Calculated properties

PBEsol+DMFT at 600 K run on delafossite AgCrO2 (R-3m), double counting: following, kelvin: 600 finished: magnetic ions' share of the states at the poorer edge of the gap by DMFT, taken as 0 if there is no gap or a wide band sets it = 30 %
r2SCAN meta-GGA run on Ti2InN (R-3m) finished: net magnetic moment = 0.00 μB per atom
PBEsol+DMFT at 600 K run on TlMoO3 (No. 99), double counting: following, kelvin: 600 finished: magnetic ions' share of the states at the poorer edge of the gap by DMFT, taken as 0 if there is no gap or a wide band sets it = 0.0 %
r2SCAN meta-GGA run on BaInGa (No. 194) finished: density = 5.46 g/cm³, energy above competing phases = 48 meV/atom, cohesive energy = 2.99 eV/atom, states at Fermi level = 0.54 per eV per atom
PBE+D3(BJ) run on 3R-MoSSe (R3m), sheet, 2 layers finished: cleavage energy = 0.61 J/m²
HSE06@PBE run on ordered AlP0.75Sb0.25 (No. 8) finished: computed band gap = 1.34 eV
r²SCAN+rVV10 run on TlHg3O2F3 (No. 166) finished: density = 10.01 g/cm³, energy above competing phases = 40 meV/atom, cohesive energy = 2.59 eV/atom
r2SCAN meta-GGA run on Na2AuBi (Cmcm) finished: density = 7.02 g/cm³, energy above competing phases = -34 meV/atom, cohesive energy = 2.42 eV/atom
PBEsol on HSE06 bands + SOC run on GaAs (gallium arsenide), -3% biaxial strain in the (001) plane finished: electron mobility at 300 K (mean over directions) = 7308 cm²/(V s), electron mobility at 300 K (in the strained plane, on average) = 7504 cm²/(V s), electron mobility at 300 K (normal to the strained plane) = 6916 cm²/(V s), hole mobility at 300 K (mean over directions) = 1073 cm²/(V s), hole mobility at 300 K (in the strained plane, on average) = 1260 cm²/(V s), hole mobility at 300 K (normal to the strained plane) = 700.8 cm²/(V s) [experimental value: unstrained GaAs (F-43m): electron mobility 8600 cm²/(V s) (approximate), hole mobility 400 cm²/(V s) (bulk)]
r2SCAN meta-GGA run on Sc2GaC2 (No. 139) finished: resistivity times mean free path, ρλ (along c) = 15.95 10⁻¹⁶ Ω m²
r²SCAN+rVV10 run on Bi2BrF7 (No. 44) finished: field gradient Vzz at Br = 165.53 10²¹ V/m², asymmetry η of the gradient at Br = 0.03, quadrupole resonance frequency of ⁷⁹Br = 617.9 MHz, quadrupole coupling of ⁷⁹Br = 1235.6 MHz
r2SCAN meta-GGA run on monoclinic double perovskite Sr2ScNbO6 finished: formation energy = -3.42 eV per atom
DFT (PBEsol) run on 0.95 µm of GeSi, doped to 1e15 cm⁻³ finished: energy above the binaries = 14.4 meV per atom
PET-OMAD-S (machine-learned potential) run on Sb3GaSe2Te4, point defect V_Te⁰ (site 1 of 4) in a sheet, 20-atom cell, from the pure elements finished: formation energy = 1.03 eV
r²SCAN+rVV10 run on ZnIn2SeS2 (P3m1) finished: volume = 25.4 Å³ per atom
r²SCAN+D3(BJ) run on rock-salt potassium bromide finished: mean electron effective mass = 0.39 electron masses [experimental value: electron mass 0.7 m_e (polaron, cyclotron resonance)]
r²SCAN, by a search for non-collinear orders run on SrMnAsF (No. 129) finished: net moment with spins free to turn = 0.00 μB per formula unit
r²SCAN+rVV10 run on K4Li3Be3(BF4)F12 (No. 218) finished: density = 2.20 g/cm³, cohesive energy = 4.82 eV/atom
DFT (PBEsol) run on Sc3InN4 (Pmmm), +4.5% shear strain between [100] and [010] finished: computed smallest direct gap = 0.541 eV
DFT (PBE) run on TiMo (No. 221) finished: computed band gap = 0.00 eV
r²SCAN+U run on Mn3Fe2F12 (No. 13) finished: largest atomic moment = 4.12 μB, magnetisation = 0.28 T, lead of parallel spins over the best other order = -95 meV per magnetic atom
r2SCAN meta-GGA run on BaPd2Pb2 (C2/m) finished: computed band gap = 0.00 eV
HSE06 hybrid DFT run on Sr2CoCrO5 (No. 46) finished: band gap by HSE06 = 2.47 eV
GW (G0W0 from PBE) run on vacancy-ordered double perovskite rubidium hexachlorostannate finished: computed smallest direct gap = 5.078 eV [experimental value: optical gap 4.42 eV (powder, diffuse reflectance)]